compound; space group; case; theory; bulk modulus [GPa]; experimental value
β-magnesium silicide; -; uniaxially strained by -1.5% along [001]; GGA-PBEsol; 58; unstrained Mg2Si (Fm-3m): bulk modulus 55 GPa
HfPd₂Al; Fm3̄m; lattice fixed to that of HfCu₂Al; LDA; 297; -
LaNCl; C2/m; -; r²SCAN+rVV10; 36; -
Hf3ZrN4; Pm-3m; -; PET-OMAD-S (machine-learned potential); 263; -
vacancy-ordered double perovskite cesium hexachlorotungstate(IV); -; -; GGA-PBEsol; 12; -
IrCuAl2; P4/mmm; -; GGA-PBEsol; 180; -
Ni3OsAl4; Im-3m; -; GGA-PBEsol; 193; -
AlBN₂; Cm; (001) biaxial strain, ε = -0.5%; rev-vdW-DF2; 222; -
KZnP; P63/mmc; -; GGA-PBEsol; 41; -
Lu₂NiSn₆; Cmmm; -; r²SCAN; 71; -
K2AuP; Cmcm; -; PET-OMAD-S (machine-learned potential); 22; -
Ti₃InB₄; P6̄m2; -; GGA-PBE; 174; -
KSb(PO4)2; R-3; -; r²SCAN; 29; -
Lu₂Cr₁₅Al₂; R3̄m; -; GGA-PBE; 182; -
BaS (barium sulfide); Fm3̄m; lattice fixed to that of SrS; GGA-PBEsol; 99; unstrained BaS (6-coordinated): bulk modulus 55.1 GPa
Zn4TeSe3; P-43m; -; MACE-MPA-0 (machine-learned potential); 53; -
ZnLa; Pm3̄m; -; MACE-MPA-0 (machine-learned potential); 44; -
Cu₂InScO₄; R3̄m; -; PET-OMat-S+D3(BJ) (machine-learned potential); 134; -
cubic Laves phase LuAl2; Fd-3m; -; r²SCAN; 91; -
HfSiC₂; P4̄m2; -; GGA-PBEsol; 176; -
NbMnB; P6̄2m; -; r²SCAN; 286; -
NbMoC2; R-3m; -; GGA-PBE; 318; -
RbP₂N₃F₂; P31m; -; r²SCAN; 39; -
ZrRh; Cmcm; -; r²SCAN; 168; -
AlB₂P₂As; I4̄m2; -; LDA; 126; -
Ga₂AlInN₂As₂; P3m1; superlattice with a 1 + 1 repeat; PET-OMat-S (machine-learned potential); 76; -
MnAuGa; P6̄2m; -; r²SCAN; 109; -
TaRe; Fd3̄m; -; r²SCAN; 296; -
gamma-CuTi-type TiAg; -; -; PET-OMAD-S (machine-learned potential); 111; -
CuAu-ordered Ga₂PAs; -; (001) biaxial strain, ε = +0.75%; GGA-PBEsol; 75; -
beta-cadmium uranate; -; -; r²SCAN+rVV10; 139; -
cassiterite (tin dioxide); -; (001) biaxial strain, ε = -1%; GGA-PBEsol; 206; unstrained SnO2 (rutile, P42/mnm): bulk modulus 203 GPa